Calculated properties

- I4/mcm CuAl2(101)/I-42d AgInS2(101) junction: r²SCAN+rVV10 smallest cross-interface atomic separation 2.25 Å, dipole-induced potential shift at the interface 0.0264 eV
- Pb2SnZn2Se5 [I4mm]: N12 (remark: doubtful: the gap is so narrow that the bands may be crossed or inverted) computed direct band gap 0.837 eV
- P6_3mc GaN(11-20)/Pca2_1 HfO2(210) junction: r²SCAN+rVV10 interface separation energy 1.67 J/m^2, smallest cross-interface atomic separation 1.90 Å, dipole-induced potential shift at the interface 0.59 eV
- orthorhombic Cu2CsCl3 [Cmcm, No. 63]: r²SCAN+rVV10 average volume of cesium atoms by Bader partitioning 36.1 Å3, average volume of copper atoms by Bader partitioning 13.8 Å3, average volume of chlorine atoms by Bader partitioning 28.1 Å3
- cubic Zn4TeSe3 [P-43m, No. 215], Te-on-Zn antisite, in the growth that favours it most: r²SCAN+rVV10 with HSE06 band edges formation energy with the Fermi level at midgap 2.25 eV
- hexagonal Ti3Zr3Ge2As [P-62m, No. 189], +1% biaxial strain in the (0001) plane: PET-MAD-S 1.6 (machine-learned potential) lowest optical phonon frequency at Γ (imaginary shown as negative) 114.6 1/cm
- half-Heusler CoTiAs [F-43m, No. 216]: PBEsol electron effective mass 2.71 m_0
- WMoS2Se2 [P-6m2]: BEEF-vdW VRH shear modulus G 24.27 GPa, aggregate Young's modulus Y (VRH) 59.46 GPa, second-order elastic constant C11 184.0 GPa, second-order elastic constant C12 40.95 GPa, second-order elastic constant C13 4.14 GPa
- NaBaBi [P4/nmm]: r2SCAN mass per unit volume 5.499 g/cm3, mean nearest-neighbour (NN) spacing 3.386 Å, a-axis lattice constant 5.120 Å, cell parameter along the c axis 8.509 Å, avg. NN distance at the Bi site (9 neighbors) 3.506 Å
- orthorhombic Bi2La3Te [Immm, No. 71]: r²SCAN+rVV10 real part of the dielectric constant at a wavelength of 633 nm 10, imaginary part of the dielectric constant at a wavelength of 633 nm 8.6
- Ba2Cu2Ga [Immm]: r2SCAN density of states at the Fermi energy 0.78 per eV per atom
- orthorhombic MnCuYTe3 [Cmcm, No. 63]: r²SCAN with spin–orbit coupling Cu orbital moment for magnetization along the b axis 0.003 μB, local orbital moment on Cu for spin quantisation along the c axis 0.004 μB
- orthorhombic Ir2MgSr2 [Immm, No. 71]: r2SCAN saturation magnetization 0.063 T, spin polarization at the Fermi level -28 %
- cubic hafnium(IV) nitride [I-43d, No. 220]: HSE06+D3 computed VBM–CBM gap 1.99 eV; vs observed: band gap = 2.05 eV (soft X-ray absorption and emission spectroscopy)
- orthorhombic Hg2MgS3 [Imm2, No. 44]: r²SCAN+rVV10 11 component of the elastic stiffness tensor in Voigt notation 88.6 GPa, 12 component of the elastic stiffness tensor in Voigt notation 41.3 GPa, 13 component of the elastic stiffness tensor in Voigt notation 56.4 GPa, 22 component of the elastic stiffness tensor in Voigt notation 87.0 GPa, 23 component of the elastic stiffness tensor in Voigt notation 54.8 GPa, 33 component of the elastic stiffness tensor in Voigt notation 70.6 GPa
- AgScP2O7 [P21/c], at 300 K: r2SCAN phonon frequency below which 50% of the heat is carried for a grain size of 100 nm 147 1/cm
- TaAu [P4/mmm]: r2SCAN computed VBM–CBM gap 0.00 eV
- CeCu6O8I [Fm-3m]: r2SCAN total DOS at the Fermi energy calculated with SOC 0.10 per eV per atom
- monoclinic KFe(SO4)2·H2O [P2_1/m, No. 11]: r²SCAN+U dE_g/dP 26.5 meV/GPa, computed dE_g/d ln V -0.70 eV, computed rate of change of the minimum vertical gap with the natural logarithm of volume -0.71 eV, volume dependence of the magnetic moment, ∂ln m/∂ln V 0.00, bulk modulus 26.5 GPa
- monoclinic Ba2SiO2S2 [P2_1/m, No. 11], at 600 K: r2SCAN median free path of the heat carriers 12 nm, median v_g of heat-carrying phonons 2.2 km/s, median lifetime of heat-carrying phonons 5.4 ps
- tetragonal SnCu2Y2 [P4/mbm, No. 127]: r2SCAN bare conduction-electron plasma energy E_p 3.95 eV, lowest bare plasma energy over all polarisations 2.82 eV, lowest volume plasmon energy E_p 13.90 eV, α_s (opaque sample) 42 %, visible transmittance T_vis at a film thickness of 10 nm 26 %, width of the hyperbolic frequency range 0.00 eV
- orthorhombic Co3B (tricobalt boride) [Cmcm, No. 63]: r²SCAN with spin–orbit coupling magnetocrystalline anisotropy constant 0.99 MJ/m³, magnetic anisotropy energy (MAE) 0.076 meV per magnetic atom, μ₀H_K 1.8 T, dimensionless magnetic hardness (κ) 0.81, theoretical maximum energy product 380 kJ/m³, magnetization due to electron spin 1.38 T; vs observed: Co3B (Pnma): net moment = 0.825 μB/atom (at a low temperature, on a bulk sample)
- tetragonal In4AgPt3Ba2 [P-4m2, No. 115]: r2SCAN formation enthalpy -0.70 eV/atom
- amorphous Sb23As16Te61: r²SCAN+D3 (remark: a learned potential made the glass) ΔE_form 0.043 eV/atom
- Na2Ga2Te3 [C2/m]: r²SCAN+rVV10 electron effective mass 0.47 m_0
- hexagonal Pd6GeSb2 [P-62m, No. 189]: r2SCAN bulk modulus K 141 GPa
- monoclinic VCsS2 [C2/c, No. 15]: PBEsol magnetic moment per atom 0.10 μ_B/atom
- orthorhombic Pt3LaCa2 [Cmmm, No. 65]: r2SCAN R(450 nm) 47 %, R(550 nm) 59 %, R(633 nm) 60 %, R(650 nm) 60 %
- orthorhombic Ga3ScY [Cmcm, No. 63]: r2SCAN bare conduction-electron plasma energy E_p 3.05 eV, lowest bare plasma energy over all polarisations 2.09 eV, lowest volume plasmon energy E_p 14.09 eV, −ε_1/ε_2 at 633 nm 0.11, α_s (opaque sample) 48 %, visible transmittance T_vis at a film thickness of 10 nm 33 %
- orthorhombic La3SbO7 [Cmcm, No. 63], (1 0 1) surface: r2SCAN (remark: may be polar) specific surface energy 1.28 J/m^2
- Ti3Fe8Si [R3m]: r²SCAN with spin–orbit coupling magnetocrystalline anisotropy constant -0.085 MJ/m³, magnetic anisotropy energy (MAE) -0.010 meV per magnetic atom, magnetization due to electron spin 1.13 T
- orthorhombic Cr2CdSe3S [Imm2, No. 44]: HSE06 computed VBM–CBM gap 1.32 eV